Calculated properties

Crystal, Symmetry, Case, measured, Functional, Remark, Result
Ge5Si, I-4m2, -, -, r2SCAN, -, a-axis length 3.982 Å; c-axis lattice parameter 16.89 Å; ρ 4.854 g/cc; mean nearest-neighbour distance 2.431 Å
indium gallium zinc oxide (InGaZnO4), P2/m, "(Mg_Zn–N_O) defect complex, an ordered alloy", -, r2SCAN, -, pair binding energy for (Mg_Zn–N_O)⁰ from Mg_Zn⁰ + N_O⁰ (> 0 is attractive) -0.19 eV; pair binding energy for (Mg_Zn–N_O)⁻ from Mg_Zn⁰ + N_O⁻ (> 0 is attractive) -0.09 eV
bismuth magnesium oxide (Bi2Mg4O9), P-3c1, -, -, r2SCAN shifted to the HSE06 gap, -, n∞ 2.06; high-frequency dielectric constant 4.26; refractive index at a wavelength of 589 nm 2.17; zero-frequency electronic birefringence Δn(0) 0.086; birefringence at 589 nm 0.099; Abbe no. 11
LiBa2AgP2, P-6m2, -, -, SevenNet-0 (machine-learned potential), -, G_VRH 19.86 GPa; Hill-averaged Young's modulus 52.30 GPa; elastic constant C11 85.43 GPa; elastic constant C12 38.44 GPa; elastic constant C13 32.16 GPa; elastic constant C33 60.76 GPa
neptunium iridium boride (NpIr3B2), P6/mmm, -, -, r2SCAN, -, electronic density of states at the Fermi level N(EF) 0.35 per eV per atom
thallium indium vanadium bromide (Tl3In3VBr8), R-3m, -, -, r2SCAN+U+rVV10, -, me* (DOS) 0.29 m_e; electron effective density of states (Nc) at 300 K 3.9e+18 cm⁻³; energy offset of the next same-spin conduction band 0.37 eV; hole effective mass mh* 1.2 m_e; hole DOS mass mdh 1.6 m_e; effective density of states for holes at T = 300 K 5.3e+19 cm⁻³
intermetallic PuIn3, Pm-3m, -, -, r2SCAN, -, real part of the dielectric constant at a wavelength of 633 nm -14; imaginary part of the dielectric function at 633 nm 31
GeO2, P2_1/c, -, "GeO2 (phase not stated): density 4.228 g/cm³ (298 K); GeO2 (rutile, P42/mnm): band gap 4.6 eV (single crystal, spectroscopic ellipsometry)", HSE06, -, theoretical Eg (direct) 3.95 eV; ρ 6.34 g/cc; E_hull (compound itself excluded from the hull) 31 meV per atom
magnesium scandium sulfide (MgScS2), R-3m, -, -, r2SCAN, -, EFG Vzz (Mg) 0.01 ×10²¹ V/m²; EFG Vzz (Sc) -0.39 ×10²¹ V/m²; EFG asymmetry parameter η at the Sc site 0.00; magnitude of CQ(Sc) 2.08 MHz; frequency of the uppermost Sc NQR line 0.446 MHz; EFG Vzz (S) 0.55 ×10²¹ V/m²
cadmium zinc selenide (Cd2ZnSe3), Imm2, Va_Zn center, -, r2SCAN+rVV10 with HSE06 band edges, -, number of unpaired electrons (q = +2) 0.00; number of unpaired electrons (q = -1) 1; number of unpaired electrons (q = -2) 0.00
WSSe/ZrSSe heterobilayer, -, -, -, HSE06 with r2SCAN's spin-orbit shift, -, theoretical energy gap of ZrSSe 1.38 eV; theoretical energy gap of WSSe 1.90 eV
"crystalline NbC on an Al2O3 substrate, interfacial oxygen 2 nm⁻²", -, -, -, r2SCAN, a learned potential made the glass, work function Φ of the detached electrode 5.426 eV; unrelaxed interfacial separation energy per unit area 2.463 J m⁻²